Calculated properties

Compound  Symmetry  Case  Method  Remark  Result  experiment
TaWMo2  P4/mmm  -  r2SCAN  -  avg. Bader charge (Ta) 0.61 e; avg. Bader charge (W) -0.10 e; avg. Bader charge (Mo) -0.26 e  -
Cu2CdSnSe3Te  Cm  -0.5% biaxial strain in the (010) plane  PBEsol  -  lowest optical-branch frequency at the BZ center (negative for an imaginary mode) 43.33 cm⁻¹  -
Ba₂TaNb₄O₉  P4/mmm  -  r2SCAN  -  R(450 nm) 23 %; R(550 nm) 37 %; R(633 nm) 31 %; R(650 nm) 31 %  -
Te₂S₅  P2₁2₁2₁  -  r2SCAN  -  average volume per atom 27.1 A^3/atom  -
AuSiAs  R3m  -  r2SCAN  -  electron eff. mass (ab plane) 0.20 m₀; electron effective mass me* along the c direction 0.17 m₀  -
SrAsH  P2₁/m  -  r2SCAN  -  average volume per atom 22.4 A^3/atom  -
tantalum pentoxide  Pmmn  (001)-plane biaxial strain: +1.5%  PBEsol  -  average volume per atom 14.1 A^3/atom  unstrained Ta2O5 (Pmmm): volume = 12.73 Å³/atom (diffraction)
(110) CdZnO₂ surface  Pna2₁  ZnO-terminated, with ZnO beneath, from the bulk band edges  HSE06  -  surface EA 5.55 eV  -
amorphous Ge₀.₇₂La₀.₀₅Te₀.₂₃O₁.₉₇₅  -  -  r²SCAN+rVV10  a learned potential made the glass  harmonic lattice specific heat CV at 100 K 0.203 J/g·K; harmonic lattice specific heat CV at 150 K 0.289 J/g·K; harmonic lattice specific heat CV at 200 K 0.356 J/g·K; harmonic lattice specific heat CV at 250 K 0.408 J/g·K; harmonic lattice specific heat CV at room temperature 0.448 J/g·K; harmonic lattice specific heat CV at 400 K 0.504 J/g·K  -
C12H18N4O6  P21/c  -  HSE06  -  theoretical energy gap 3.38 eV  -
Hg₅S₃Te₂  R3m  -  PBEsol  -  enthalpy of formation -0.14 eV atom⁻¹  -
DyMgAg  P-62m  -  r2SCAN  -  R(450 nm) 57 %; R(550 nm) 68 %; R(633 nm) 68 %; R(650 nm) 68 %  -
Nb₄AlC₂Sb  P6̄m2  -  r2SCAN  -  modulus of rigidity 107 GPa; elastic modulus (E) 267 GPa; Poisson's coefficient ν 0.25; mass per unit volume 7.41 g/cm^3; bulk modulus B 179 GPa; universal elastic anisotropy index 0.18  -
Mg₃FeO₄  P2₁/m  -  r²SCAN+U  -  Curie-Weiss temperature θCW -62 K  -
CsSnAsBr₆  P312  -  r²SCAN+rVV10  -  energy separation between the two highest valence bands 0.66 eV  -
chromium dinitride  P6₃/mmc  -  r²SCAN shifted to the HSE06 gap  -  static index of refraction (electronic only) 4.95; electronic contribution to the dielectric constant 24.5; n(589 nm) 5.65; long-wavelength birefringence 0.367; refractive-index anisotropy at 589 nm 0.266; optical absorption edge at 1 μm⁻¹ (direct transitions only) 0.72 eV  -
Mg₂AuZn₆  C2/m  -  r2SCAN  -  number of electrons in occupied 5d states per Au atom 9.8; centroid of the occupied Au 5d PDOS (EF = 0) -5.36 eV; number of electrons in occupied 3d states per Zn atom 10; centroid of the occupied Zn 3d PDOS (EF = 0) -7.82 eV  -
MgCoO₂  P4/mmm  -  MACE-MPA-0 (machine-learned potential)  not the ground state  lowest optical-branch frequency at the BZ center (negative for an imaginary mode) 146.3 cm⁻¹  -
SrNiIn₃  I4mm  -  r2SCAN  -  electronic density of states at the Fermi level N(EF) 0.51 per eV per atom  -
film of MgSiAs₂ (001) on CdGeAs₂ (100), fit 3  -  -  r²SCAN+rVV10 with dielectric-dependent hybrid r²SCAN band edges  not checked against measurements  valence-band edge of MgSiAs₂ above that of CdGeAs₂ -0.48 eV; conduction-band edge of MgSiAs₂ above that of CdGeAs₂ 1.04 eV  -
Mg₂ZrAlB₈  P6/mmm  -  r2SCAN  -  bulk elastic modulus 179 GPa  -
Sc₇V₉O₂₄  P1  -  r²SCAN+U  the magnetic order is undecided  magnetic moment per atom 0.45 μB per atom  -
SrReON2  P1  -  r2SCAN  -  average volume per atom 12.3 A^3/atom  -
HfV3O6  R-3  -  r2SCAN  -  average volume per atom 11.9 A^3/atom  -
Mn3ZnGe2  P6/mmm  -  PBEsol+DMFT  -  theoretical energy gap 0.00 eV  -
Sn₂Hg₃Se₂Te₃  Imm2  -  PET-OMAD-S (machine-learned potential)  -  average volume per atom 26.6 A^3/atom  -
Ca₂BiVO₆  Cmc2₁  evaluated at temperature T = 300 K  r2SCAN  -  median phonon group velocity (heat-carrying modes, minimum-κ direction) 1.7 km s⁻¹; median lifetime of heat-carrying phonons along the direction of lowest thermal conductivity 4.4 ps  -
Pt₂GaSn  P6₃/mmc  -  r2SCAN  -  mass per unit volume 13.67 g/cm^3; decomposition energy ΔEd (compound minus competing phases) 138 meV per atom; atomization energy per atom 4.88 eV atom⁻¹; N(EF) 0.31 per eV per atom  -
Al₂WO₆  P3̄1m  -  PBEsol  -  enthalpy of formation -2.70 eV atom⁻¹  -
CrRh₄NiGa₂  P4/mmm  -  TASK  -  DOS within ~0.2 eV of EF 0.999 states/eV per atom; near-EF spin polarization -5.65 %; maximum site-projected spin moment 3.304 μ_B  -
Cs2Rb2BeSb2  R-3m  -  r²SCAN+rVV10  -  average volume per atom 46.4 A^3/atom  -
chalcopyrite zinc germanium phosphide  I4̄2d  -  r2SCAN  -  Ge quadrupolar coupling constant CQ (absolute value) 0.106 MHz; highest pure quadrupole resonance frequency of germanium 0.018 MHz; Vzz(P) -7.42 ×10²¹ V/m²; ηQ(P) 0.79  -